DFT results

r2SCAN predicts that Pd12Cu6Ge (R-3, No. 148) has a volume of 13.9 Å³ per atom.
PBEsol predicts that ReFe (Pmma) has a volume of 12.2 Å³ per atom.
rev-vdW-DF2 predicts that Ge2RhSe2Te2 (C2/m, No. 12) has a volume of 24.3 Å³ per atom.
PET-OMat-S (machine-learned potential) predicts that ilmenite-type LiNbO3 (R-3, No. 148) has a volume of 11.6 Å³ per atom. As measured, LiNbO3 (R-3) has a volume of 11.26 Å³/atom (diffraction).